Computed values

According to hybrid DFT (HSE06), CaSnN2 (space group #33) has a theoretical bandgap energy of 2.47 eV. When CaSnN2 (R-3m) is measured, the band gap is 2.3 eV (UV-vis diffuse reflectance).
At the r2SCAN with HSE06 band edges level, Ca-site Y in orthorhombic calcium fluoride (CaF$_2$) (space group Pnma) shows an emission FWHM at room temperature for hole capture in charge state 0 of 0.86 eV.